First-principles data

Within DFT (r2SCAN), Na₄ScO₂F₃ (R-3m, no. 166) is found to have a density ρ of 3.17 g cm⁻³, an E_compound − E_competing phases of 3 meV atom⁻¹ and an E_coh per atom of 4.68 eV/atom.
Within DFT-LDA, ScCuS₂ (scandium copper sulfide) (P3m1, no. 156) is found to have a hole effective mass (harmonic mean over directions) of 0.364 m₀.
Li₂ReI₆ (lithium rhenium iodide) (R32, no. 155) was studied in r2SCAN+rVV10, where its density ρ equals 5.35 g cm⁻³, its E_compound − E_competing phases equals 62 meV atom⁻¹ and its E_coh per atom equals 2.79 eV/atom.
InGaN₂ (indium gallium nitride) (R3m, no. 160) was studied in DFT (PBEsol), where its K_0 equals 155 GPa.
In the lab, unstrained CaS (cubic, Fm-3m) shows a density of 2.59 g/cm³ (298 K). B1 CaS (-1.5% biaxial strain in the (001) plane) was studied in DFT (PBEsol), where its density ρ equals 2.751 g cm⁻³, its ⟨d_NN⟩ equals 2.774 Å, its minimum distance from S to its nearest neighbors equals 2.774 Å, its longest center-to-vertex distance in the S coordination polyhedron equals 2.830 Å and its out-of-plane strain ε_⊥ for the (001) orientation equals 0.508 %.
TlCuBe2Te4 (I-4) was studied in DFT (r2SCAN), where its average volume per atom equals 26.6 A^3/atom.
Na₄AuB₃O₆ (Im-3m, no. 229) was studied in DFT (PBE), where its net magnetization equals 0.00 μB/atom.
Within DFT (r2SCAN), the Sm-Mg-Ru-Cd compound Sm₅Mg₁₂Ru₄Cd₃ (Cmmm, no. 65) is found to have a density ρ of 5.65 g cm⁻³, an E_compound − E_competing phases of 76 meV atom⁻¹ and an electronic DOS g(E_F) of 0.47 per eV per atom.
LiMn₄Sb₃ (lithium manganese antimonide) (I-4m2, no. 119) was studied in r2SCAN+rVV10, where its formation energy equals -0.21 eV/atom.
Hf₂Sb₃Te (Cm, no. 8) was studied in r2SCAN+rVV10, where its net magnetization equals 0.00 μB/atom.
Within DFT (r2SCAN), the Mn-Pt-Al compound Mn₂PtAl (I4/mmm, no. 139) is found to have a site magnetic moment (max.) of 3.80 μB, a μ_0M_s of 0.00 T, a magnitude of the spin polarisation P at the Fermi energy of 0.0 % and a magnetic energy difference ΔE = E_other − E_FM (lowest-energy other order) of -62 meV per magnetic atom.
When ScPO4 (I41/amd) is measured, the volume is 10.50 Å³/atom (diffraction). ScPO₄ (Cmcm, no. 63) was studied in r2SCAN+D4, where its average volume per atom equals 11.6 A^3/atom.
Within r2SCAN+rVV10, TiCoCuSi (titanium cobalt copper silicide) (F-43m, no. 216) is found to have a formation energy of -0.42 eV/atom.
Within r2SCAN+rVV10, AgAl₂AsTe₂ (I-4m2, no. 119) is found to have a calculated E_g (direct) of 1.22 eV.
the Co-Cu-Al compound CoCuAl₃ (P3m1, no. 156) was studied in DFT (PBEsol), where its N(E) within ~0.2 eV of E_F equals 0.272 states/eV per atom, its G_H equals 87.67 GPa, its isotropic Young's modulus in the Voigt–Reuss–Hill (VRH) scheme equals 215.8 GPa, its elastic stiffness coefficient c11 equals 244.9 GPa, its elastic stiffness coefficient c12 equals 84.31 GPa and its elastic stiffness coefficient c13 equals 63.35 GPa.
Within r2SCAN+D3(BJ)-ATM, HfMoCN (P3m1, no. 156) is found to have an average volume per atom of 11.1 A^3/atom.
Within our DFT code (r2SCAN), Zn-doped GaAs (10^19.3 cm⁻³) grown at 480 °C with an anion share of 0.7 is found to have a log₁₀(p/cm⁻³) of 19.30, an acceptor level measured from the valence-band edge of 0.0222 eV and a supersaturation Δμ of -0.365 eV.
Within r2SCAN+rVV10, the (0001) surface of LuOCl (R-3m, no. 166) is found to have a specific surface energy of 0.11 J m⁻².
α-NaAlO₂ was studied in DFT (PBEsol), where its lowest ω_opt(Γ) (< 0 if imaginary) equals 199.7 cm-1, its directionally averaged lattice thermal conductivity κ_L at 300 K equals 21.52 W/m-K, its lattice thermal conductivity perpendicular to the c axis at 300 K equals 26.35 W/m-K, its lattice thermal conductivity κ_L along c at 300 K equals 11.85 W/m-K and its average lattice thermal conductivity of the isotopically pure crystal at 300 K equals 21.53 W/m-K.
K₂ZnF₄ (potassium zinc fluoride) (Fd-3m, no. 227) was studied in hybrid DFT (HSE06), where its calculated E_g (direct) equals 7.30 eV.
rock-salt TaC (-0.5% biaxial strain in the (001) plane) was studied in DFT (PBEsol), where its calculated band gap equals 0.00 eV.
Ge_(1−x)Si_x (x = 5%) doped with 10^20.15 cm⁻³ Ga and grown at 900 °C was studied in VASP (PBEsol with hybrid band edges), where its log₁₀(p/cm⁻³) equals 20.15, its log10 of the compensating charge concentration in cm⁻³ equals 14.64 and its supersaturation Δμ equals -0.346 eV.
Within r2SCAN+U, NiIrF₆ (nickel iridium fluoride) (R-3, no. 148) is found to have a site magnetic moment (max.) of 1.75 μB, a μ_0M_s of 0.36 T and a magnetic energy difference ΔE = E_other − E_FM (lowest-energy other order) of 4 meV per magnetic atom.
Experimentally, TiO2 (P42/mnm) has an electronic permittivity of 6.34 (average over crystal directions). Experimentally, TiO2 (phase not stated) has a refractive index of 2.71 and a size of the birefringence of 0.287 (single crystal). Within DFT (PBEsol), fluorite TiO₂ (Fm-3m, no. 225) is found to have an ε_∞ (isotropic average) of 10.03, a long-wavelength index of refraction (isotropic average) of 3.167 and a refractive index difference n_e − n_o of 0.000.